First-principles data

K2PbMgI6 (P312) was studied in r2SCAN+rVV10, where its density equals 4.27 g/cm³, its energy above competing phases equals 52 meV/atom and its cohesive energy equals 2.76 eV/atom.
Cd2BeSeTe2 (I-4m2) was studied in GGA-PBEsol, where its energy of formation equals -0.39 eV/atom.
GaBP2 (P3m1) (ε_biax = +2% in the (0001) plane) was studied in GW (G0W0 from PBE), where its computed band gap equals 1.22 eV.
thallium pyrovanadate (Tl4V2O7) (R-3m) was studied in r2SCAN+rVV10, where its volume equals 19.9 Å³/atom. As measured, Tl4V2O7 (P-3m1) has a volume of 18.17 Å³/atom (293 K, diffraction).